Simulation summary

## Pd8SbP2 in C2/m, Ag substituting for Pd (site 3 of 3), 6.25% Ag
HSE06 results
density of states within about 0.4 eV of the Fermi level: 0.279 states/eV per atom

## RbLaW2O8 in C2/m, V on W's site, site 4i at 0.3 0 0.07
r²SCAN with HSE06 band edges results
emission width at 300 K (electron capture at charge 0): 0.61 eV

## SnIrZr in #189
r²SCAN results
volume: 19.3 Å³ per atom
experiment: volume = 18.88 Å³/atom (diffraction)

## In3Au2La in #12
r²SCAN results
volume: 24.2 Å³ per atom

## Pmmn Ag3Sn(100) on R-3m Bi(0001)
r²SCAN+rVV10 results
work of separation: 0.743 J/m²
shortest distance across: 2.88 Å
contact potential: 0.426 eV

## GaCr5S8 in Cm
r²SCAN shifted to the HSE06 gap results
refractive index at long wavelengths: 3.01
electronic permittivity: 9.04
refractive index at 589 nm: 3.50
birefringence at long wavelengths: 0.164
birefringence at 589 nm: 0.292
onset of direct absorption at 1 per μm: 2.33 eV

## Ir5Sn7 in I4mm, (101) surface, ending in 2 Sn over Ir
r²SCAN results
work function: 4.49 eV

## Al3Ni4Zr in #166
r²SCAN results
states at the Fermi level: 0.57 per eV per atom

## Ca3CoN3 in P63/m
r²SCAN results
mean Bader charge (Ca): 1.44 e
mean Bader charge (Co): 0.73 e
mean Bader charge (N): -1.69 e

## Sr2Mg(BO3)2 in R-3m
r²SCAN shifted to the HSE06 gap results
onset of direct absorption at 1 per μm: 7.26 eV
theoretical onset above band gap: 1.07 eV
onset of direct absorption at 10 per μm: 7.81 eV
direct absorption at 589 nm: 0.00 per μm
efficiency of an ideal solar cell 0.5 μm thick by direct absorption: 0.0 %

## Nb2Ni2Si3 in Cmcm
r²SCAN results
shear modulus: 88 GPa
Young's modulus: 230 GPa

## FeSeO in P21/c, +2.4% biaxial strain in the (100) plane
r²SCAN results
theoretical smallest direct gap: 1.160 eV